Computed values

Within DFT (r2SCAN), orthorhombic Zn5Pd6Mn (space group Cmmm) is found to have a magnetic moment per atom of 0.00 Bohr magnetons per atom.

Within DFT (r2SCAN), Pd5Al6 (space group Immm) is found to have a σ_abs/V for a small spherical nanoparticle in water at λ = 400–700 nm of 29 μm²/μm³ and a σ_abs/V for a small spherical nanoparticle in water at λ = 700–1350 nm of 3.2 μm²/μm³.

tetragonal AuCuNbTi (space group P4mm) was studied in DFT (r2SCAN), where its E_f equals -0.18 eV/atom.

Experiment gives unstrained PdO (P42/mmc) a volume of 12.23 Å³/atom (diffraction). Within MACE-MPA-0 (machine-learned potential), tetragonal PdO (space group P42/mmc) (+3% uniaxial strain along [001]) is found to have a volume per atom of 12.9 Å³/atom.

Within PET-OMat-S+D3(BJ) (machine-learned potential), triclinic HfAg2BaSe3S (space group P1) is found to have a bulk elastic modulus of 36 GPa.

Within r²SCAN+rVV10, orthorhombic AlNaK2P2 (space group Ibam) is found to have a volume per atom of 24.8 Å³/atom.

Within DFT (r2SCAN), HfNiIrSn (space group F-43m) is found to have an imaginary part of the interband dielectric function at 3 eV of 12 and an imaginary part of the interband dielectric function at 5 eV of 16.

Within r²SCAN+U, Ba2V3O9 (space group P21) is found to have an E_f of -2.85 eV/atom.

Within hybrid DFT (HSE06), orthorhombic SbGaO3 (space group Pnma) (constrained to the SbInO3 lattice) is found to have a computed electronic band gap of 3.37 eV.

Within DFT-PBEsol, LiHg2TlTe4 (space group P1) is found to have an E_f of -0.27 eV/atom.

orthorhombic In5Ge (space group Cmmm) was studied in hybrid DFT (HSE06) (remark: doubtful: it relaxed to a cell whose proportions differ from the given one's by over 8%), where its density of states N(E) averaged over approximately EF ± 0.2 eV equals 0.409 states/eV per atom.

Within DFT (r2SCAN), La2Au4Ga3Al (space group P-4m2) is found to have a magnitude of e²qQ/h at the Al site of 4.39 MHz and a highest zero-field quadrupole resonance frequency of the Al nuclei of 1.32 MHz.

Within DFT (r2SCAN), La3Pd4Ge2 (space group C2/m) is found to have a density of states at the Fermi energy of 0.68 per eV per atom.

monoclinic Nb2CuO6 was studied in r²SCAN shifted to the HSE06 gap, where its long-wavelength refractive index equals 2.18, its clamped-ion dielectric permittivity ε(∞) equals 4.75, its index of refraction n for 589 nm light equals 2.23, its long-wavelength birefringence equals 0.149, its birefringence (λ = 589 nm) equals 0.160 and its Abbe number Vd equals 31.

Within r²SCAN and HSE06, orthorhombic SnMnLi2S4 (space group Pna21) is found to have a k²_max (thickness-shear mode) of 3.4 %, a thin-film piezo coefficient e31f (max.) of 0.29 C m⁻² and a maximum harvesting FOM (e31,f)²/(ε_0ε_r) of 1.2 GPa.

Within DFT (r2SCAN), Hf3TaV3C3Cl8 (space group P3m1) is found to have an E_f of -1.48 eV/atom.

Within hybrid DFT (HSE06), tetragonal TiZrPb2O6 (space group I4mm) is found to have a computed electronic band gap of 3.40 eV.

Within r²SCAN+rVV10, tetragonal CuCs2BrCl6 (space group I4/mmm) is found to have a computed smallest valence-to-conduction band separation at the same k-point of 0.74 eV.

Zr2InN (space group P63/mmc) was studied in DFT (r2SCAN), where its E_f equals -1.22 eV/atom.

SmRe2 (space group P63/mmc) was studied in DFT (r2SCAN), where its shear modulus equals 31.7 GPa, its modulus of elasticity equals 90.4 GPa, its Poisson ratio (ν) equals 0.43, its mass density equals 15.2 g/cc, its bulk modulus (K) equals 203 GPa and its universal anisotropy index (5G_V/GR + KV/KR − 6) equals 1.2.

rhombohedral Sn6Cu3NiCo2 (space group R-3) (at 8 GPa) was studied in DFT-PBEsol, where its volume per atom equals 16.3 Å³/atom.

Within DFT (r2SCAN), a neutral vanadium vacancy defect in hexagonal V3S4 (space group P63/m) (V-rich limit) is found to have an unrelaxed E_form of 3.36 eV and a net moment change of 1.7 Bohr magnetons.

monoclinic AuAg2K3F6 (space group C2/m) was studied in HISS+SOC, where its computed electronic band gap equals 4.74 eV.

monoclinic AuK4HCl2 (space group P2/m) was studied in r²SCAN+rVV10, where its computed electronic band gap equals 2.93 eV.